Computed values

crystal & space group & system & theory & result & lab value \\
\hline
SnO2 (tin(IV) oxide) & Pbca, No. 61 & - & rigid-ion Morse (force field) & mean atomic volume 11.4 Å³ per atom & SnO2 (P42/mnm): volume 11.97 Å³/atom (diffraction) \\
NiRuAl2 & P4/mmm, No. 123 & recoil-free γ-ray resonance absorption by ruthenium-99 & DFT-r2SCAN & Ru isomer shift relative to Ru metal -0.41 mm/s; signed quadrupole coupling constant (QCC) of Ru -0.06 mm/s; electric field gradient Vzz at Ru -0.74 ×10²¹ V/m²; EFG asymmetry parameter η at the Ru site 0.00 & - \\
AgInGeS4 & I-4, No. 82 & - & DFT-r2SCAN & B0 36 GPa & - \\
Pt6CuSb & P4/mmm & - & DFT-r2SCAN & mean atomic volume 15.5 Å³ per atom & - \\